RuNiBi<sub>2</sub>O<sub>8</sub> (Cmmm) by r2SCAN+U -> nearest neighbours (Ru–O) 1.96 Å, nearest neighbours (Ni–O) 1.98 Å, nearest neighbours (Bi–O) 2.11 Å
TiCa<sub>2</sub>O<sub>4</sub> (Fddd) by r²SCAN -> electron effective mass 0.72 m_e
KLa2OsO6 (P21/c) by r²SCAN -> mean Bader charge (K) 0.81 e, mean Bader charge (La) 2.16 e, mean Bader charge (Os) 2.31 e, mean Bader charge (O) -1.24 e
Cu<sub>2</sub>Rh<sub>4</sub>Sr<sub>3</sub> (C2/m) by r²SCAN -> volume 22 Å³/atom
CrLiCsO<sub>4</sub> (P2<sub>1</sub>/c) by HSE06 -> electronic permittivity 2.69, refractive index 1.64, birefringence 0.018, reflectance below the gap 0.059, electronic polarisability 10.5 Å³ per formula unit
VTi<sub>3</sub>C<sub>2</sub> (Imma) by r²SCAN -> magnetic moment 0.0 μB/atom
PbCs<sub>6</sub>F<sub>8</sub> (R-3) by HSE06 -> computed least direct gap 6.21 eV, computed band gap with spin-orbit coupling 5.72 eV, computed least direct gap with spin-orbit coupling 5.73 eV
Nb<sub>2</sub>SrO<sub>6</sub> (P2<sub>1</sub>/c), V<sub>O</sub> defect, atomic position 4e: 0.25, 0.14, 0.37 by r2SCAN with HSE06 band edges (remark: further charges may be stable) -> unpaired electrons (charge +2) 0.00, unpaired electrons (charge +1) 1
V4AuSnC2 (P-6m2) by r²SCAN -> resistivity from phonons at 300 K (in the basal plane) 38.12 μΩ cm, resistivity from phonons at 300 K (along c) 195.7 μΩ cm, electron-phonon coupling constant λ 0.549, electrons' mean free path at 300 K 2.928 nm
Au<sub>2</sub>CuBa<sub>2</sub> (C2/m) by r²SCAN -> interband ε2 (0.5 eV) 53, interband ε2 (0.75 eV) 33, interband ε2 (1 eV) 24, interband ε2 (1.25 eV) 19, interband ε2 (1.5 eV) 18, interband ε2 (2 eV) 11
CoIr<sub>5</sub> (P4/mmm) by PBEsol -> elastic constant C33 553.9 GPa, elastic constant C44 267.5 GPa, highest zone-centre vibration of the computed cell 258.8 cm⁻¹, largest spin moment on one atom 1.202 μB, Poisson's ratio (Hill average) 0.237, longitudinal speed of sound in a polycrystal 5.598 km/s
AlB (R3m) by r²SCAN -> elastic constant (C11) 359 GPa, elastic constant (C12) 42.0 GPa, elastic constant (C13) 48.9 GPa, elastic constant (C33) 255 GPa, elastic constant (C44) 35.4 GPa, elastic constant (C14) -10.6 GPa
Cu<sub>8</sub>O<sub>7</sub> (I-4m2), V<sub>O</sub><sup>0</sup> defect (site 5 of 5), 30-site supercell, μ_Cu at the Cu-rich limit by HSE06 (remark: doubtful: it includes the strain energy of another functional's geometry) -> formation energy 0.0 eV
Ru<sub>3</sub>ZrB (Pm-3m) by rev-vdW-DF2 -> lowest optical phonon at the zone centre (negative if imaginary) 140.8 cm⁻¹
chalcopyrite SnZnP<sub>2</sub> by strained cells' levels (r2SCAN, without spin-orbit coupling) -> holes' deformation potential 1.8 eV
PuPaCl<sub>5</sub> (P2<sub>1</sub>/m) by r2SCAN+rVV10 -> band centre from the valence band top (filled shells, Pu 5f) -0.82 eV, electrons per atom (filled shells, Cl 3p) 5.2, band centre from the valence band top (filled shells, Cl 3p) -5.42 eV
Al<sub>5</sub>InY<sub>6</sub> (Immm) by r²SCAN -> states at the Fermi level 0.34 per eV per atom
SbAs (R-3m) by r2SCAN+rVV10 -> unscreened plasma energy of free electrons 2.12 eV, lowest plasmon 17.08 eV, sunlight absorbed by an opaque piece 39 %, daylight through a 10 nm film 13 %, width of hyperbolic range 0.00 eV, mean interband ε2 from 800 to 2500 nm 42
IrRh<sub>3</sub>Sr<sub>2</sub>As<sub>4</sub> (P-4m2) by r²SCAN -> elastic constant (C11) 173 GPa, elastic constant (C12) 79.6 GPa, elastic constant (C13) 103 GPa, elastic constant (C33) 181 GPa, elastic constant (C44) 60.8 GPa, elastic constant (C66) 29.1 GPa
MoTa<sub>4</sub>Nb (C2/m) by PBEsol -> volume 17 Å³/atom
Ga<sub>2</sub>InAu<sub>8</sub> (C2/m) by r²SCAN -> plasma frequency 6.25 eV, rms Fermi velocity 10.7 ×10⁵ m/s, resistivity times mean free path 14.0 ×10⁻¹⁶ Ω m², lowest plasma frequency 5.81 eV, highest plasma frequency 6.56 eV, resistivity times mean free path along best axis 12.8 ×10⁻¹⁶ Ω m²
Cs2Cu2ZrTe4 (C222) by r2SCAN+rVV10 -> elastic constant (C11) 54.4 GPa, elastic constant (C12) 18.2 GPa, elastic constant (C13) 13.5 GPa, elastic constant (C22) 36.3 GPa, elastic constant (C23) 18.2 GPa, elastic constant (C33) 54.0 GPa
Zr<sub>2</sub>ScSr<sub>3</sub>As<sub>6</sub> (C2/m) by r2SCAN+rVV10 -> permittivity at 633 nm (ε1) 4.2, permittivity at 633 nm (ε2) 12
Ga<sub>4</sub>Pt<sub>2</sub>Sr<sub>3</sub> (C2/m) by r²SCAN -> plasma frequency 4.17 eV, rms Fermi velocity 5.24 ×10⁵ m/s, resistivity times mean free path 16.5 ×10⁻¹⁶ Ω m², lowest plasma frequency 3.08 eV, highest plasma frequency 4.88 eV, resistivity times mean free path along best axis 12.8 ×10⁻¹⁶ Ω m²
Nd<sub>2</sub>W<sub>2</sub>O<sub>13</sub>Te<sub>2</sub> (P-1) by HSE06 (remark: 4f levels left out) -> computed least direct gap 4.69 eV, computed band gap with spin-orbit coupling 4.51 eV, computed least direct gap with spin-orbit coupling 4.63 eV
SrBiCuSe3 (P21/m), at 300 K by r2SCAN+rVV10 -> frequency below which heat is carried (50%) 28 cm-1, frequency below which heat is carried (90%) 87 cm-1
V2RuB2 (Cmmm) by r²SCAN -> states at the Fermi level 0.61 per eV per atom
RuNpRhO<sub>6</sub> (P-31c) by r²SCAN -> electron effective mass 5.60 m_e
Ni<sub>4</sub>Ti<sub>2</sub>ZrAs<sub>4</sub> (Pm) by HSE06 + SOC -> undoped conductivity over relaxation time (third, 300 K) 12 ×10¹⁸ per Ω m s, undoped conductivity over relaxation time (third, 600 K) 14 ×10¹⁸ per Ω m s, undoped conductivity over relaxation time (third, 900 K) 16 ×10¹⁸ per Ω m s
CaLa3Pd8 (R3m) by r²SCAN -> states at the Fermi level per eV per atom of its element (Ca 3d) 0.18, states at the Fermi level per eV per atom of its element (La 5d) 0.52, states at the Fermi level per eV per atom of its element (La 4f) 0.055, states at the Fermi level per eV per atom of its element (Pd 4d) 0.19
RbTiO(PO4) (Pna21) by B3LYP -> computed band gap 5.1 eV [measured: optical gap 3.44 eV (along a, polarized transmission)]
Ga<sub>2</sub>Au<sub>2</sub>ScSr (P-3m1) by r²SCAN -> lowest optical phonon at the zone centre (negative if imaginary) 63.56 cm⁻¹